DFT results

## CaSi2O5 (P-1)
DFT (r2SCAN) results
B_0: 136 GPa
experimental value: CaSi2O5 (C2/c): bulk modulus = 178.2 GPa (single crystal, single-crystal X-ray diffraction to 5.9 GPa)

## CaNi2In (Pmma)
DFT (r2SCAN) results
B_0: 74 GPa

## In2RhS4 (Imma)
DFT (r2SCAN) results
B_0: 76 GPa

## Yb7Ni4Sn13 (P4/m)
DFT (r2SCAN) results
B_0: 68 GPa

## sylvite (KCl)
vdW-DF-cx results
B_0: 17 GPa
experimental value: bulk modulus = 17.4 GPa (rocksalt, 293 K)

## ZrIrCuIn (F-43m)
PET-OMat-S (machine-learned potential) results
B_0: 147 GPa

## Cs2KRhH6 (Fm-3m)
DFT (LDA) results
B_0: 28 GPa

## RbBS2 (R-3c)
DFT (r2SCAN) results
B_0: 16 GPa

## Ni34Re3O40 (I4/mmm)
r2SCAN+U results
B_0: 188 GPa

## Ni12AlBi3 (P4/mmm)
SevenNet-0 (machine-learned potential) results
B_0: 143 GPa

## HfPd12Sn3 (P4/mmm)
DFT (r2SCAN) results
B_0: 172 GPa

## ScAu8Zn4 (I4/mmm)
DFT (r2SCAN) results
B_0: 103 GPa

## Ti2Ru (P-3m1)
MACE-MPA-0 (machine-learned potential) results
B_0: 173 GPa

## Ca2Ir3Sn (R-3m)
DFT (r2SCAN) results
B_0: 144 GPa

## BaLaS2F (P4/nmm)
r2SCAN+rVV10 results
B_0: 56 GPa

## Ba2InSn7 (P-4m2)
DFT (r2SCAN) results
B_0: 40 GPa